r2SCAN+rVV10 gives BaSr3Ir2 (C2/m, No. 12) a bulk elastic modulus of 24 GPa.
DFT (PBEsol) gives HfLu2Au (P4/mmm) a bulk elastic modulus of 87 GPa.
DFT (r2SCAN) gives UZr2N3 (Pnma, No. 62) a bulk elastic modulus of 228 GPa.
DFT (r2SCAN) gives LiPa3O8 (Pm-3m) a bulk elastic modulus of 195 GPa.
DFT (r2SCAN) predicts that VPd3Pt4 (C2/m) has a bulk elastic modulus of 229 GPa.
r2SCAN+rVV10 predicts that Na5H29I2O24 (P-1, No. 2) has a bulk elastic modulus of 24 GPa.
DFT (r2SCAN) predicts that NdPO4 (neodymium orthophosphate) (P6_222, No. 180) has a bulk elastic modulus of 106 GPa. In the lab, NdPO4 (P21/c) shows a bulk modulus of 127 GPa (polycrystal).
DFT (r2SCAN) predicts that WPt8 (I4/mmm, No. 139) has a bulk elastic modulus of 281 GPa.
DFT (r2SCAN) predicts that Cu2FeGeS4 (Pmn21) has a bulk elastic modulus of 81 GPa.
r2SCAN+rVV10 gives C12H8Ca2O6 (P2_1/c, No. 14) a bulk elastic modulus of 38 GPa.
r2SCAN+rVV10 gives Ga2(SO4)(TeO3)(OH)2 (P2_1/m, No. 11) a bulk elastic modulus of 60 GPa.
DFT (PBEsol) predicts that Sc3CoGa3Ge2 (P-62m, No. 189) has a bulk elastic modulus of 108 GPa.
DFT (r2SCAN) predicts that Y4AlN3 (P6_3/mmc, No. 194) has a bulk elastic modulus of 120 GPa.
DFT (r2SCAN) predicts that Cu2HgGeSe2S2 (C2) has a bulk elastic modulus of 69 GPa.
hybrid DFT (HSE06) predicts that Pt3Cu2 (R-3m, No. 166) has a bulk elastic modulus of 213 GPa.
DFT (r2SCAN) predicts that Sc2PtZn (P4/mmm, No. 123) has a bulk elastic modulus of 108 GPa.
r2SCAN+U predicts that LaVO2F (Pnma, No. 62) has a bulk elastic modulus of 118 GPa.
DFT (r2SCAN) predicts that Ti11CrGa6 (P-62m, No. 189) has a bulk elastic modulus of 119 GPa.
SevenNet-0 (machine-learned potential) gives K2HgSiTe4 (P4/nbm, No. 125) (P-42m order with 100% unlike pairs) a bulk elastic modulus of 13 GPa.
DFT (r2SCAN) gives Cu8ZnAl2 (P-1, No. 2) a bulk elastic modulus of 148 GPa.
r2SCAN+rVV10 predicts that Sc2BiSb (P6_3/mmc, No. 194) has a bulk elastic modulus of 69 GPa.
DFT (r2SCAN) gives Rb3Sn2(SO4)2Cl3 (C2/m) a bulk elastic modulus of 21 GPa.
r2SCAN+rVV10 gives AgTeSe3 (C2/m, No. 12) a bulk elastic modulus of 26 GPa.
DFT (r2SCAN) gives Ba2SrRhO6 (C2/m) a bulk elastic modulus of 110 GPa.
r2SCAN+U gives corundum-type indium(III) oxide a bulk elastic modulus of 176 GPa. In the lab, it shows a bulk modulus of 215.1 GPa (hexagonal).
hybrid DFT (HSE06) predicts that Ca3In2Al (Cmmm, No. 65) has a bulk elastic modulus of 37 GPa.
DFT (r2SCAN) predicts that Eu5Si3H (I422, No. 97) has a bulk elastic modulus of 43 GPa.
DFT (r2SCAN) gives PrNiSi2 (Cmcm, No. 63) a bulk elastic modulus of 120 GPa.
MACE-MPA-0 (machine-learned potential) gives CsVCl6 (F-43m, No. 216) a bulk elastic modulus of 2 GPa.
DFT (PBEsol) gives NbRuCoAl (F-43m) a bulk elastic modulus of 225 GPa.
DFT (r2SCAN) predicts that VMnAs2 (P-3m1) has a bulk elastic modulus of 90 GPa.
DFT (PBEsol) predicts that MgYZn4 (Immm, No. 71) has a bulk elastic modulus of 69 GPa.